{"compound": "MgMnO6Si2(010)", "space_group": "C2/c", "system": "top layer MgO2, then MnO2, from the bulk band edges", "method": "r2SCAN+U", "CBM depth below vacuum [eV]": 2.8}
{"compound": "OSiSr3", "space_group": "Imma", "method": "r2SCAN+rVV10 shifted to the HSE06 gap", "refractive index along the a axis at 589 nm": 3.33, "index of refraction for b-polarized light (589 nm)": 3.41, "real part of the refractive index for E ∥ c at 589 nm": 3.40}
{"compound": "CsNaTe", "space_group": "P4/nmm", "system": "native Cs interstitial (Cs_i)", "method": "r2SCAN+rVV10 with HSE06 band edges", "ε(+1/0) − E_v [eV]": 2.84, "donor ionization energy (+1/0) [eV]": 0.06}
{"compound": "wurtzite-stannite copper zinc germanium sulfide", "system": "neutral Cu vacancy (V_Cu), Cu-rich chemical potentials", "method": "r2SCAN", "defect formation energy without geometry optimisation [eV]": 0.70}
{"compound": "Ba2KO12SrTa2Ti2", "space_group": "P-4m2", "method": "r2SCAN", "K_0 [GPa]": 184}
{"compound": "urea (CH4N2O)", "space_group": "P-421m", "system": "under 2 GPa pressure", "method": "HSE06+D3", "average electron effective mass [m_0]": 0.78}
{"compound": "Ba2PdAu3Ge4", "space_group": "P-4m2", "method": "r2SCAN", "crystallographic density D_x [g cm⁻³]": 9.37}
{"compound": "ZnO/Mg0.1875Cd0.125Zn0.6875O (substrate: ZnO(10−10))", "method": "HSE06 with spin–orbit coupling", "CBM of Mg0.1875Cd0.125Zn0.6875O relative to ZnO [eV]": -0.0952, "computed E_g(ZnO) [eV]": 2.47, "computed E_g(Mg0.1875Cd0.125Zn0.6875O) [eV]": 2.53}
{"compound": "Hg2MgS3", "space_group": "Imm2", "system": "for T = 300 K", "method": "r2SCAN+rVV10", "lattice thermal conductivity (κ_l) along [100] [W/m·K]": 1.6, "LTC along the b-axis [W/m·K]": 0.48, "lattice thermal conductivity κ_l in the c direction [W/m·K]": 0.67}
{"compound": "wurtzite InAs", "space_group": "P63mc", "system": "Si substituting for As, 4.17% Si", "method": "HSE06", "computed largest spacing between adjacent energy levels near the Fermi level [eV]": 0.378, "computed energy gap between occupied and unoccupied states [eV]": 0.000, "expt.": "InAs (wurtzite, P63mc): band gap 0.44 eV (nanostructure, 300 K, polarized photocurrent spectroscopy)"}
{"compound": "LaMgAu2Ga2", "space_group": "P-3m1", "method": "r2SCAN", "ρ × λ (worst axis) [×10⁻¹⁶ Ω m²]": 23.4}
{"compound": "BaCaNi", "space_group": "C2/m", "method": "r2SCAN+rVV10", "EFG V_zz (Ba) [×10²¹ V/m²]": -7.75, "(V_xx − V_yy)/V_zz at the Ba site": 0.35, "magnitude of C_Q(Ba) [MHz]": 44.2, "highest nuclear quadrupole resonance frequency of barium [MHz]": 22.6, "EFG V_zz (Ca) [×10²¹ V/m²]": 2.10, "(V_xx − V_yy)/V_zz at the Ca site": 1}
{"compound": "Sc6Mg5Sb", "space_group": "Cmmm", "method": "r2SCAN", "44 component of the elastic stiffness tensor in Voigt notation [GPa]": 56.6, "55 component of the elastic stiffness tensor in Voigt notation [GPa]": 57.5, "66 component of the elastic stiffness tensor in Voigt notation [GPa]": 5.9}
{"compound": "LuOF", "space_group": "P21/c", "method": "r2SCAN+D4", "static dielectric constant ε_0": 10}
{"compound": "strontium orthogermanate", "space_group": "P21/c", "method": "r2SCAN", "isotropic average of the static dielectric tensor": 12.2, "average polar optical phonon energy ħω_po [meV]": 50, "⟨ħω_ph⟩ [meV]": 39}
{"compound": "Al4Au3Ca2Si2", "space_group": "Cmmm", "method": "r2SCAN", "R(450 nm) [%]": 38, "R(550 nm) [%]": 37, "R(633 nm) [%]": 52, "R(650 nm) [%]": 53}
{"compound": "C4H12F4O2Se2Sn2", "space_group": "P-1", "system": "under 8 GPa pressure", "method": "r2SCAN+D3(BJ)", "remark": "without LO-TO splitting", "maximum zone-center phonon frequency (no LO-TO splitting) [cm⁻¹]": 3258}
{"compound": "F11SrTi2", "space_group": "P-1", "method": "r2SCAN", "shear modulus μ [GPa]": 20.5, "elastic modulus [GPa]": 50.2, "Poisson coefficient": 0.22, "crystallographic density D_x [g cm⁻³]": 3.21, "bulk modulus [GPa]": 26.8, "universal anisotropic index": 0.85}
{"compound": "Ag2CdGeSe3Te", "space_group": "Cm", "system": "substitutional N impurity at the Te site (N_Te), at the allowed chemical potentials that minimize its formation energy", "method": "r2SCAN+rVV10 with HSE06 band edges", "defect formation energy at mid-gap [eV]": 3.03}
{"compound": "FLiSSr", "space_group": "P4/nmm", "method": "PET-MAD-S 1.6 (machine-learned potential)", "remark": "without LO-TO splitting", "maximum zone-center phonon frequency (no LO-TO splitting) [cm⁻¹]": 471}
{"compound": "TiGe23N32", "space_group": "C2/m", "method": "r2SCANh", "computed band gap E_g [eV]": 2.9}
{"compound": "AuPd5Se8", "space_group": "F-43m", "method": "r2SCAN", "bare intraband plasma frequency ħω_p [eV]": 2.74, "energy of the lowest plasmon mode [eV]": 18.31, "plasmonic figure of merit −ε′/ε″ at 633 nm": 0.07, "solar absorptance at zero transmittance [%]": 44, "VLT (10 nm film) [%]": 26, "mean imaginary dielectric constant ε₂ due to interband transitions at wavelengths of 800 to 2500 nm": 31}
{"compound": "LaV0.5Y0.5O3", "space_group": "Pnma", "system": "random alloy", "method": "r2SCAN+U", "E_f [eV per atom]": -3.5}
{"compound": "Fm-3m NaBr(110) grown on P212121 BaSiO3(001)", "method": "r2SCAN+rVV10 with HSE06 band edges", "VBM of NaBr relative to BaSiO3 [eV]": 0.427, "CBM of NaBr relative to BaSiO3 [eV]": -0.696}